Cd(InTe2)2 (alloy, I-42m, 14 atoms per cell, diffraction) by measurement -> cell volume 484.6 Å³, or 34.61 Å³ per atom
Bi2Te2Se (tetradymite type, R-3m, Z = 3, hexagonal axes) by measurement -> cell volume 473.7 Å³, or 31.58 Å³ per atom
MgCo2O4 (spinel, Fd-3m, 56 atoms per cell) by measurement -> cell volume 532.8 Å³, or 9.51 Å³ per atom
SrGd2Al2O7 (Sr3Ti2O7 type, I4/mmm, Z = 2, powder) by measurement -> cell volume 272.1 Å³, or 11.34 Å³ per atom